Simulation summary

RuGa2 [Fddd] by PET-MAD-S 1.6 (machine-learned potential) -> atomic volume 14 Å³ per atom
MgY2HfO6 [R3], S substituting for O (site 1 of 2), 1 in 24 by rMS-RPBEl (remark: doubtful: it includes the strain energy of another functional's geometry) -> ΔE_sub 3.9 eV
NH5VSe2O7 [P21/m] by r²SCAN+U -> energy above the convex hull 60 meV per atom, ρ 3.42 g cm⁻³
Ti3CoPd2 [P4/mmm] by r2SCAN meta-GGA (remark: metallic, and in good metals electrons carry most of the heat) -> bulk modulus divided by modulus of rigidity 3.19, compressional wave velocity 5.33 km s⁻¹, transverse sound velocity 2.51 km s⁻¹, average sound speed v_avg 2.82 km s⁻¹, Debye temperature 341 K, κ_min 0.95 W/(m·K)
PCl2Br [P1] by r²SCAN+D3(BJ) -> atomic volume 31 Å³ per atom
C6H16ClN [P31c] by r²SCAN+rVV10 -> mean atoms-in-molecules (AIM) basin volume for C 9.3 Å3, mean atoms-in-molecules (AIM) basin volume for H 6.1 Å3, mean atoms-in-molecules (AIM) basin volume for N 8.6 Å3, mean atoms-in-molecules (AIM) basin volume for Cl 33.5 Å3
AlLaPt [P4/nmm] by rVV10 -> electronic density of states near the Fermi level (within about 0.2 eV) 0.639 states/eV per atom
Mn2CrGa [P4/mmm] by r2SCAN meta-GGA -> ε1 at 633 nm -0.71, ε″(633 nm) 18
KTlTiO3 [Pbcm] by r2SCAN meta-GGA -> formation energy per atom -2.3 eV/atom
LaZn5(10-10) slab [P6/mmm], terminated by half a plane of Zn over LaZn by r2SCAN meta-GGA -> work function Φ 3.7 eV
Hf3MoGa2 [P2/m] by r2SCAN meta-GGA -> atomic volume 18 Å³ per atom
Zr5Si3 [I4/mcm] by r2SCAN meta-GGA -> Zr 4d projected DOS at the Fermi level (states/eV per Zr atom) 1.09, Si 3p projected DOS at the Fermi level (states/eV per Si atom) 0.15
SrTa2N2 [R-3m] by r2SCAN meta-GGA -> rigidity modulus 139 GPa, elastic modulus (E) 341 GPa
KNaCu2Te2 [P-3m1] by DFT (PBEsol) -> bulk elastic modulus 35 GPa
Nd2WO6 (neodymium oxytungstate) [P212121], gap: HSE06, wavelength: 193, period: 100, width: 30, height: 150 by Meep, on r²SCAN with the gap of HSE06 -> WGP ER (λ = 193 nm) 41.0 dB, wire-grid transmission for the passed polarisation at 193 nm 26 %
RbCdBiCl6 [P312] by DFT (PBEsol) (remark: doubtful) -> reciprocal of the direction-averaged inverse hole effective mass 8.678 m_e
CaMgAgIn [F-43m] by r2SCAN meta-GGA -> Im ε_inter at ħω = 3 eV 7.9, Im ε_inter at ħω = 5 eV 3.6
alpha′-aluminum trihydride by r2SCAN meta-GGA -> atomic volume 10 Å³ per atom [expt.: AlH3 (Pnnm): volume 9.52 Å³/atom (293 K, diffraction)]
β-dialuminium titanium pentaoxide [Cmcm], -1.2% uniaxial strain along [010] by r2SCAN meta-GGA -> E_strain 1.353 meV per atom, σ (uniaxial, tension positive) -3.558 GPa
TaMoIr6 [P-6m2] by r2SCAN meta-GGA -> Ta 5d projected DOS at the Fermi level (states/eV per Ta atom) 0.15, Mo 4d projected DOS at the Fermi level (states/eV per Mo atom) 0.61, Ir 5d projected DOS at the Fermi level (states/eV per Ir atom) 0.41
PdUSe4 [P2/m] by HSE06 hybrid DFT -> theoretical bandgap energy 0.2 eV
K2CdSb(SH)S3 [P-1] by r²SCAN+rVV10 -> rigidity modulus 11.1 GPa, elastic modulus (E) 28.8 GPa, transverse contraction ratio 0.29, ρ 3.20 g cm⁻³, incompressibility K 22.7 GPa, universal anisotropy index A^U 0.58
Ba2FeRuO6 [Fm-3m] by r²SCAN+U and HSE06 -> ε(0) 50
La2Mn3Cu9Sb7 [P-6] by r2SCAN meta-GGA -> formation energy per atom -0.3 eV/atom
Bi2O2(SO4) [C2/c], bismuth self-interstitial (Bi(i)), in the growth that favours it most by r²SCAN with HSE06 band edges -> formation energy (charge +3, Fermi level at VBM) -1.21 eV, formation energy (charge +2, Fermi level at VBM) 1.06 eV, formation energy (charge +1, Fermi level at VBM) 2.75 eV, formation energy (charge 0, Fermi level at VBM) 5.95 eV, formation energy (charge -1, Fermi level at VBM) 9.11 eV
SrSbO2I [Cmcm] by r²SCAN shifted to the HSE06 gap -> n∞ 2.10, electronic contribution to the dielectric constant 4.43, real refractive index (589 nm) 2.17, long-wavelength birefringence 0.093, Δn at 589 nm 0.098, Abbe number Vd 22
GaGeSi6 [R3] by vdW-DF (remark: doubtful: it includes the strain energy of another functional's geometry) -> formation energy per atom 0.3 eV/atom
Pt3Sn on amorphous SiO2 by r²SCAN with HSE06 band edges (remark: a learned potential made the glass; doubtful) -> p-type barrier height 4.517 eV
olivine-type MgMnGeO4 by HSE06 hybrid DFT -> size of the largest magnetic moment inside any manganese atomic sphere 4.25 μ_B
BaSrCaSeO6 [F-43m] by r2SCAN meta-GGA (remark: signs depend on the cell's orientation) -> piezoelectric polarisation per unit strain, e14 -0.86 C m⁻²
SnN2Se2(001) slab [C2/m], terminated by Se over Sn, from the bulk band edges by HSE06 hybrid DFT -> surface electron affinity 5.1 eV
C18H15NO5 [Cc] by r²SCAN+rVV10 -> me* 20.00 m_e